Calculated properties

We ran r2SCAN+rVV10 on Na3AlP2 [No. 72] and found that its density is 1.99 g/cm³, its decomposition energy (negative if stable) is -62 meV per atom and its cohesive energy E_c is 3.01 eV/atom. When it is measured, the density is 1.94 g/cm³ (orthorhombic, X-ray density).

We ran r²SCAN on CaZnBeN2 [No. 69] and found that its calculated band gap is 2.3 eV.

We ran PBEsol on ScAlGaN3 [No. 156] and found that its density is 5.272 g/cm³, its nearest-neighbor distance averaged over all atoms is 2.106 angstrom, its a is 3.022 angstrom, its c is 7.315 angstrom and its average of the 6 shortest interatomic distances from the Al site is 2.081 angstrom.

When YScAlN3 [No. 156] (-1% (0001) biaxial strain) is calculated with SevenNet-l3i5 (machine-learned potential), the volume per atom is 11 Å3/atom.

We ran r²SCAN on LaRhIrSnGe [No. 129] and found that its modulus of rigidity is 47 GPa and its Young modulus is 127 GPa.

We ran r²SCAN on VNbN2 [No. 187] and found that its density of electronic states g(E) within roughly 0.2 eV on either side of the Fermi level is 0.253 states/eV per atom, its mean magnitude of the group velocity on the Fermi surface is 3.312 10⁵ m/s, its intraband plasma frequency ω_p (isotropic average) is 2.874 eV, its bare in-plane plasma frequency ω_p,ab is 2.778 eV, its unscreened plasma frequency along c is 3.058 eV and its direction-averaged ρλ is 21.93 10⁻¹⁶ Ω m².

We ran r²SCAN on sodium iron arsenide (NaFeAs) [No. 129] and found that its net magnetization is 0.0 Bohr magnetons per atom.

When ZnSbBr4 [No. 112] is calculated with r2SCAN+rVV10, the volume per atom is 31 Å3/atom.

When KMg4As3 [No. 166] is calculated with PBE, the formation enthalpy is -0.6 eV/atom.

When Ca2SiI6 [R-3] is calculated with HSE06, the calculated smallest direct band-gap energy E_g,dir is 3.70 eV.

We ran HSE06 on RbNbO2 [No. 194] and found that its net magnetization is 0.0 Bohr magnetons per atom.

We ran r²SCAN on Ti2Rh4AlGe [No. 129] and found that its density is 8.95 g/cm³, its cohesive energy E_c is 5.77 eV/atom and its density of states at the Fermi level is 0.41 per eV per atom.

We ran PBEsol on ordered Cd0.5Hg0.5Te [No. 160] (remark: without LO-TO splitting) and found that its highest phonon wavenumber at q = 0 (without LO–TO splitting) is 144 cm⁻¹.

We ran r²SCAN on CaNb2O3(PO4)2 [C2/c] and found that its volume per atom is 13 Å3/atom.

When copper(I) perrhenate (CuReO4) [No. 82] is calculated with r²SCAN, the volume per atom is 23 Å3/atom.

We ran r²SCAN on Sr2GaSbO6 [No. 87] and found that its conduction-band density of states effective mass is 0.30 m_0, its electron effective mass in the lightest direction is 0.28 m_0, its largest principal value of the conduction-band effective mass tensor is 0.32 m_0, its energy of the next band above the CBM at the same k-point, relative to the CBM is 3.95 eV, its hole density-of-states effective mass is 6.81 m_0 and its effective hole mass m_h* along the direction of smallest mass is 1.05 m_0.

We ran PBEsol on TaLuS2 [No. 187] and found that its lowest ω_opt(Γ) (< 0 if imaginary) is -40.72 cm⁻¹.

When CsCrVF6 [No. 74] is calculated with r2SCAN+U, the density is 4.09 g/cm³, the decomposition energy (negative if stable) is -34 meV per atom and the density of states at the Fermi level is 0.13 per eV per atom.

We ran r²SCAN on Cu3NbSe3S [No. 160] and found that its net magnetization is 0.0 Bohr magnetons per atom.

When antifluorite dirubidium telluride [No. 225] (-1% strain applied along the [001] axis) is calculated with PBE, the strain-induced change in total energy is 0.282 meV per atom and the uniaxial normal stress (compression negative) is -0.169 GPa.

We ran PBEsol on cubic antiperovskite potassium auride oxide (remark: doubtful) and found that its hole effective mass (harmonic mean over directions) is 1.971 m_0.

When HfMoN2 [P-6m2] is calculated with PBE (remark: doubtful: it includes the strain energy of another functional's geometry), the formation enthalpy is -0.8 eV/atom.

When ZrTiB4 [P6/mmm] is calculated with r²SCAN, the direction-averaged CLTE at room temperature (full QHA with r2SCAN) is 5.2 ppm/K and the degree of cancellation of the positive thermal expansivity contribution by negative-γ phonon modes at room temperature (r2SCAN meta-GGA) is 0.0 %.

When hcp Ag [P63/mmc] is calculated with PBEsol, the density of electronic states g(E) within roughly 0.2 eV on either side of the Fermi level is 0.280 states/eV per atom, the mean magnitude of the group velocity on the Fermi surface is 13.34 10⁵ m/s, the intraband plasma frequency ω_p (isotropic average) is 9.096 eV, the bare in-plane plasma frequency ω_p,ab is 9.116 eV, the unscreened plasma frequency along c is 9.056 eV and the direction-averaged ρλ is 8.190 10⁻¹⁶ Ω m². Measurements on Ag (Fm-3m) find a plasma energy of 9 eV and a plasma energy of 9.01 eV (Drude fit by eye to infrared optical constants). Measurements on Ag (phase not stated) find a plasma energy of 9.01 eV (Drude fit to measurements, epsilon infinity taken as 1).

When L12 ScAl3 [Pm-3m] is calculated with PBEsol, the calculated band gap is 0.0 eV.

When LuBi2O4Br [No. 123] is calculated with r²SCAN, the density is 8.94 g/cm³, the decomposition energy (negative if stable) is -49 meV per atom and the cohesive energy E_c is 4.85 eV/atom.

We ran r²SCAN on fluorite-type gadolinium dihydride and found that its density is 7.16 g/cm³, its decomposition energy (negative if stable) is -23 meV per atom, its cohesive energy E_c is 3.64 eV/atom and its density of states at the Fermi level is 0.23 per eV per atom. Experiment gives GdH2 (Fm-3m) a density of 7.08 g/cm³.

We ran AM05 on YGa2 [P6/mmm] (+3.6% biaxial strain in the (0001) plane) (remark: doubtful) and found that its strain-induced change in total energy is 10.28 meV per atom.

We ran r²SCAN on rock-salt strontium monoselenide and found that its a is 6.278 angstrom. As measured, SrSe (Fm-3m) has a = 6.23 Å (cF8).

When ZnTe:P (N_P = 10^17.9 cm⁻³, T_growth = 1000 °C, anion share = 0.3) is calculated with VASP (PBEsol with hybrid band edges) (remark: in holes, at the solubility limit), the log10 of the doping limit in cm⁻³ is 19.30.

When KAg2PS4 [No. 121] is calculated with PBE, the density is 3.66 g/cm³, the decomposition energy (negative if stable) is -23 meV per atom and the cohesive energy E_c is 3.19 eV/atom.

When Ga [Cmce] (+1% uniaxial strain along [100], other dimensions held) is calculated with PBEsol (remark: doubtful: the k-mesh, or the interpolation on it, may be too coarse), the intrinsic resistivity at 300 K is 13 uOhm cm. In experiments on unstrained Ga (Cmce), the resistivity is 15.2 μΩ cm (298 K).